Computed values

Q: What does hybrid DFT (HSE06) give for rhombohedral NaIn2UI6 (space group R3)?
A: The calculated energy band gap is 2.9 eV.

Task: estimate the DFT (r2SCAN) result for orthorhombic CrIr (space group Cmmm).
Answer: Fermi-level DOS projected onto Cr 3d orbitals (per eV per Cr atom) 0.60 and Fermi-level DOS projected onto Ir 5d orbitals (per eV per Ir atom) 0.35

Q: What does r2SCAN+rVV10 give for P41212 SiO2(100) on P-4m2 InGaAs2(100) [zincblende (110)]?
A: The minimum atom–atom distance between film and substrate is 1.82 Å.

Q: What does r2SCAN+U and HSE06 give for triclinic MnV(P2O7)2 (space group P1)?
A: The static dielectric constant κ is 12.

Q: What does DFT (r2SCAN) give for orthorhombic La2MoN3 (space group Immm)?
A: The bulk modulus K is 154 GPa.

In the lab, AlAs (F-43m) shows a linear thermal expansion coefficient of 4.28 10⁻⁶/K (300 K, handbook value) and a Grüneisen parameter of 0.66 (high-temperature value, thermal expansion).
Q: What does DFT (r2SCAN) give for B3 aluminum arsenide?
A: The mean linear CTE at 300 K is 4.5 ×10⁻⁶ K⁻¹, the average linear CTE (300–1000 K) is 5.3 ×10⁻⁶ K⁻¹, the mean linear CTE at 300 K (full QHA) is 4.6 ×10⁻⁶ K⁻¹, the Gruneisen constant at 300 K is 0.63, the thermal pressure coefficient at 300 K is 1.0 MPa/K and the zero-point lattice expansion ΔV/V is 0.43 % of volume.

Q: What does DFT-PBEsol give for rhombohedral InGa2BP4 (space group R3m) (-0.5% biaxial strain in the (0001) plane)?
A: The softest optical mode frequency at q = 0 (negative if unstable) is 48.80 cm⁻¹.

Task: estimate the DFT (r2SCAN) result for MnRhP2 (space group Pmc21).
Answer: principal EFG component Vzz at the Mn site -2.96 ×10²¹ V/m², asymmetry parameter η of the Mn EFG tensor 0.79, Mn quadrupolar coupling magnitude 23.6 MHz, highest pure quadrupole resonance frequency of manganese 6.46 MHz, principal EFG component Vzz at the Rh site -0.77 ×10²¹ V/m² and asymmetry parameter η of the Rh EFG tensor 0.83